{"compound": "ordered W₀.₅Mo₀.₅O₃", "space_group": "Pmn2₁, orthorhombic", "system": "freestanding sheet, 3 ML", "method": "r2SCAN+rVV10", "computed bandgap [eV]": 1.65}
{"compound": "wurtzite InN", "space_group": "P63mc", "method": "HSE06+D3(BJ)", "computed bandgap [eV]": 0.76, "measured": "band gap = 0.7 eV (photoluminescence)"}
{"compound": "RaCd2As2", "space_group": "P-3m1", "method": "HSEsol", "computed bandgap [eV]": 0.68}
{"compound": "YZn4Al4P8", "space_group": "P3m1", "method": "r²SCAN", "computed bandgap [eV]": 0.00}
{"compound": "Os₂CuBe₇Si₂", "space_group": "R3m, rhombohedral", "method": "r²SCAN", "computed bandgap [eV]": 0.00}
{"compound": "Mn₆AlGaC₂", "space_group": "Fm3̄m, cubic", "system": "nonmagnetic calculation", "method": "LDA", "computed bandgap [eV]": 0.00}
{"compound": "H2ZrMoO6", "space_group": "R-3", "method": "GW (G0W0@PBE)", "computed bandgap [eV]": 2.35}
{"compound": "NaZnVO4", "space_group": "I-4", "method": "r²SCAN", "computed bandgap [eV]": 3.56}
{"compound": "sapphire (Al₂O₃)", "system": "-3.6% biaxial (0001) strain at constant perpendicular cell length", "method": "GGA-PBEsol", "computed bandgap [eV]": 6.67, "measured": "unstrained Al2O3 (R-3c): band gap = 9.0 eV"}
{"compound": "Cs4BS2I3", "space_group": "P-62m", "method": "r²SCAN", "computed bandgap [eV]": 3.03}
{"compound": "NiMoO₄", "space_group": "C2/m, monoclinic", "method": "r2SCAN+U", "computed bandgap [eV]": 3.35, "measured": "optical gap = 2.81 eV (powder, UV-Vis diffuse reflectance)"}
{"compound": "UO₂(SeO₃)", "space_group": "P2₁/m, monoclinic", "method": "HSE06+D3", "computed bandgap [eV]": 4.24}
{"compound": "SrGeTeS", "space_group": "Pmn2₁, orthorhombic", "method": "r²SCAN", "computed bandgap [eV]": 0.87}
{"compound": "CsCl", "space_group": "F4̄3m, cubic", "method": "GGA-PBE", "computed bandgap [eV]": 4.33, "measured": "CsCl (Pm-3m): band gap = 8.3 eV"}
{"compound": "r-BN", "space_group": "R3m", "method": "HSE", "computed bandgap [eV]": 5.55, "measured": "optical gap = 5.95 eV (3-layer polytype, 8 K, micro-photoluminescence)"}
{"compound": "anatase TiO2", "space_group": "I41/amd", "system": "(110) surface, 9.3 Å film", "method": "HSE", "computed bandgap [eV]": 3.80, "measured": "bulk TiO2 (anatase, I41/amd): band gap = 3.2 eV"}
{"compound": "RbCaAs", "space_group": "P4/nmm", "method": "DD-r2SCANH with spin-orbit coupling", "computed bandgap [eV]": 2.67}
{"compound": "TlBi₃O₄Br₄", "space_group": "Amm2, orthorhombic", "method": "HSE", "computed bandgap [eV]": 1.95}
{"compound": "TaWCN", "space_group": "Pmm2, orthorhombic", "method": "r²SCAN", "computed bandgap [eV]": 0.00}
{"compound": "tetragonal SrTiO3", "space_group": "I4/mcm", "method": "DD-r2SCANH with spin-orbit coupling", "computed bandgap [eV]": 3.78, "measured": "band gap = 3.22 eV (perovskite, single crystal, 8 K, photoluminescence)"}
{"compound": "Ir₂Al₃", "space_group": "P3̄m1, trigonal", "method": "r²SCAN", "computed bandgap [eV]": 0.00}
{"compound": "GdTaRu₂", "space_group": "Fm3̄m, cubic", "method": "r²SCAN", "computed bandgap [eV]": 0.00}
{"compound": "KBiS₂", "space_group": "C2/c, monoclinic", "method": "G0W0 with spin-orbit coupling", "computed bandgap [eV]": 2.15, "measured": "KBiS2 (R-3m): band gap = 1.55 eV (powder, diffuse reflectance)"}
{"compound": "ScGaAl₂N₄", "space_group": "Pm, monoclinic", "system": "+4.5% biaxial (010) strain at constant perpendicular cell length", "method": "HSE", "computed bandgap [eV]": 3.78}